Gd
First electron affinity: 0.21 eV

Tb
First electron affinity: 0.13 eV

Dy
First electron affinity: 0.015 eV

Yb
First electron affinity: no stable anion